DFT results

In the lab, NbCuK2S4 (Fddd) shows a volume of 26.50 Å³/atom (diffraction). When orthorhombic NbCuK2S4 in Fddd is calculated with r²SCAN, the mean atomic volume is 26.6 A^3/atom.
We ran EAM (force field) on orthorhombic PtCoFe in Imm2 (under uniaxial strain of +1% in the [010] direction) and found that its mean atomic volume is 12.1 A^3/atom.
We ran HSE06 on monoclinic lithium zirconate in C2/c and found that its mean atomic volume is 10.1 A^3/atom.
When tetragonal AlInRh2 in P4/mmm is calculated with r²SCAN, the mean atomic volume is 14.8 A^3/atom.
We ran r²SCAN on tetragonal Al8Mn4Ca in I4/mmm and found that its mean atomic volume is 16.0 A^3/atom.
We ran PBE on hexagonal Ag2Pt3Cs in P6/mmm and found that its mean atomic volume is 21.1 A^3/atom.
As measured, NiYSb (F-43m) at ambient pressure has a volume of 20.96 Å³/atom (diffraction). We ran PET-MAD-S 1.6 (machine-learned potential) on half-Heusler NiYSb (at a pressure of 3 GPa) and found that its mean atomic volume is 20.5 A^3/atom.
When AlBi2Se2BrCl4 (P-1) is measured, the volume is 28.38 Å³/atom (293 K, diffraction). When triclinic AlBi2Se2BrCl4 in P-1 is calculated with r²SCAN+rVV10, the mean atomic volume is 27.7 A^3/atom.
When tetragonal Ni2LuSi2 in I4/mmm is calculated with r²SCAN, the mean atomic volume is 14.2 A^3/atom.
When orthorhombic In2NiTb in Cmcm is calculated with r²SCAN, the mean atomic volume is 20.6 A^3/atom.
When trigonal MnSiTeO6 in P312 is calculated with r²SCAN+U+rVV10, the mean atomic volume is 10.7 A^3/atom.
When rhombohedral Fe4YO6 in R-3m is calculated with r²SCAN+U, the mean atomic volume is 14.6 A^3/atom.
Experiment gives LiZnN (F-43m) a volume of 9.67 Å³/atom (diffraction). We ran WC on LiZnN in F-43m and found that its mean atomic volume is 9.7 A^3/atom.
In the lab, LiCdBO3 (P-6) shows a volume of 10.83 Å³/atom (diffraction). When LiCdBO3 in P-6 is calculated with r²SCAN, the mean atomic volume is 10.8 A^3/atom.
In experiments on InI (Cmcm), the volume is 37.35 Å³/atom (diffraction). When InI in Cmcm is calculated with PET-OMat-S (machine-learned potential), the mean atomic volume is 39.1 A^3/atom.
When trigonal HgCdTe2 in P3m1 is calculated with PET-OMAD-S (machine-learned potential), the mean atomic volume is 34.4 A^3/atom.